r2SCAN+D3(BJ)-ATM predicts that SiS2 (P3221) (at 1.5 GPa) has a lowest ω_opt(Γ) (< 0 if imaginary) of 73.16 cm^-1, an orientationally averaged electronic relative permittivity ε_r,∞ of 5.653, a long-wavelength index of refraction (isotropic average) of 2.378 and a double refraction (n_e − n_o) of 0.128.

r2SCAN with HSE06 band edges gives Ga_{Ag} in chalcopyrite silver gallium diselenide (I-42d) (remark: further charges may be stable) a number of unpaired spins in charge state +2 of 0.00, a number of unpaired spins in charge state +1 of 1 and a number of unpaired spins in charge state 0 of 0.00.

r2SCAN gives a (12-38) slab of Re2WTi (R-3m) a surface energy per unit area of 3.63 J/m².

r2SCAN0 predicts that cubic perovskite barium tin oxide has an E_f of -2.47 eV atom⁻¹.

r2SCAN+rVV10 predicts that amorphous Si0.78Mg0.22O1.78 (remark: a learned potential made the glass) has an average Born effective charge of Mg of 1.97 e, an average Born effective charge of O of -1.61 e and an average Born effective charge of Si of 3.13 e.

r2SCAN predicts that NbZr3Sc2N6 (C2/m) has a calculated bandgap of 0.00 eV.

r2SCAN gives Ir8Sr3B6 (Fmmm) a ħω_p (intraband, unscreened) of 3.19 eV, an unscreened plasma energy (minimum over polarisation directions) of 2.47 eV, a position of the lowest plasmon resonance of 15.09 eV, a solar-weighted absorptance of an optically thick sample of 51 %, a light transmittance τ_v of a 10 nm layer of 27 % and a hyperbolic spectral bandwidth Δ(ħω) of 0.00 eV.

r2SCAN+U+rVV10 gives ReFeF7 (C2221) a total magnetic moment per atom of 0.00 μ_B/atom.

r2SCAN+rVV10 gives AlPtSe4 (P2/m) a mean atomic volume of 21.7 A^3/atom.

r2SCAN+D3(BJ) predicts that C16H11BrO (P21/c) (at p = 3 GPa) (remark: doubtful: the cell isn't fully relaxed) has an electron band mass of 4.20 m_0.

r2SCAN+U predicts that Ca2Mn(PO4)2·2H2O (P-1) has a heat capacity per unit mass at constant volume and 298 K of 0.777 J/g·K.

mBEEF gives the (110) surface of CsCl-type LaTl (Pm-3m) (13.9 Å film) (remark: doubtful: it includes the strain energy of another functional's geometry) a surface energy per unit area of 0.72 J/m².

r2SCAN+rVV10 predicts that RhAuBr4 (C2/c) has an energy above the hull (EAH) of 78 meV atom⁻¹, a cohesive energy of 2.93 eV atom⁻¹, a ρ of 5.61 g/cm^3 and a ΔE_f with SOC of -0.321 eV atom⁻¹.

PBEsol gives lanthanum sesquitelluride (Fddd) a direction-averaged hole mass m_h (harmonic mean) of 0.559 m_0.

r2SCAN+rVV10 gives Amm2 BaTiO3(100) on Fd-3m Ge(100) a shortest interatomic distance across the interface of 1.97 angstrom and an interface dipole potential step ΔV of -0.337 eV.

MS1 gives SnSc2Si3O11 (P1) (remark: doubtful) a direction-averaged hole mass m_h (harmonic mean) of 5.459 m_0.

r2SCAN gives V3CP (Cmcm) (remark: metallic, and in good metals electrons carry most of the heat) an electronic contribution to the thermal conductivity at room temperature (Wiedemann–Franz law) of 14 W/m-K, a K/G of 1.89, a longitudinal wave velocity of 8.35 km/s, a transverse sound velocity of 4.65 km/s, an average speed of sound of 5.18 km/s, a T_D of 690 K and a minimal lattice thermal conductivity (k_min) of 2.0 W/m-K.

r2SCAN+U+rVV10 gives ferrous fluoroborate (C2/m) an electron DOS mass m_de of 37 m_0, a 300 K effective density of conduction-band states N_C of 5.6e+21 cm^-3, a ΔE to next CB (same spin) of 0.50 eV, a valence band DOS mass of 36 m_0, a VB effective density of states at room temperature of 5.5e+21 cm^-3 and a ΔE to next VB (same spin) of 1.93 eV.

r2SCAN + SOC predicts that holes in Ge5Si11 (P1) (remark: The undoped crystal's own electrons and holes change the coefficient by 10 μV/K or more up to 10¹⁹ per cm³ at 900 K, and the second set's often at heavier doping and lower temperature too. Those values hang on the gap, and on giving electrons and holes the same relaxation time. r2SCAN usually makes a gap too narrow. HSE06 gives these bands a gap of 1.03 eV) has a thermopower S with 1e+18 carriers/cm³ at room temperature of 454 μV/K, a thermopower S with 1e+19 carriers/cm³ at room temperature of 269 μV/K, a thermopower S with 1e+20 carriers/cm³ at room temperature of 127 μV/K and a thermopower S with 1e+21 carriers/cm³ at room temperature of 28 μV/K.

PBEsol predicts that moncheite (platinum ditelluride) has a mean atomic volume of 24.2 A^3/atom. Experimentally, it has a volume of 24.43 Å³/atom (diffraction).

r2SCAN+rVV10 gives a film of tetragonal Pd4S(100) on rhombohedral CaPtF6(01-12) a shortest interatomic distance across the interface of 2.24 angstrom and an interface dipole potential step ΔV of -0.72 eV.

r2SCAN predicts that Al2MgGeN4 (I-4) has a mean atomic volume of 11.0 A^3/atom.

r2SCAN predicts that Li12ZnNb14O42 (P1) has a ρ of 4.73 g/cm^3, an E_compound − E_competing phases of 8 meV atom⁻¹ and a cohesive energy of 6.10 eV atom⁻¹.

r2SCAN + SOC predicts that W2CuDyO8 (P-1) (remark: The undoped crystal's own electrons and holes change the coefficient by 10 μV/K or more up to 10¹⁸ per cm³ at 900 K, and the second set's often at heavier doping and lower temperature too. Those values hang on the gap, and on giving electrons and holes the same relaxation time. r2SCAN usually makes a gap too narrow. In the DFT code and without spin-orbit coupling, HSE06 gives these bands a gap of 2.37 eV) has a σ/τ (undoped, 600 K) of 3.7e-05 ×10¹⁸ per Ω m s and a σ/τ (undoped, 900 K) of 0.0037 ×10¹⁸ per Ω m s.